| crystal | observed | method | relative volume increase due to zero-point motion [% of volume] | 300 K volume [Å3/atom] | density ρ at room temperature [g/cc] | static bulk modulus B_0 [GPa] | bulk modulus B at 0 K [GPa] | bulk modulus B at room temperature [GPa] |
|---|---|---|---|---|---|---|---|---|
| alpha-PbO2 | volume = 13.49 Å³/atom (diffraction), density = 9.8 g/cm³ (α (columbite), X-ray), bulk modulus = 141 GPa (II) | r²SCAN | 0.72 | 13.84 | 9.56 | 121 | 119 | 118 |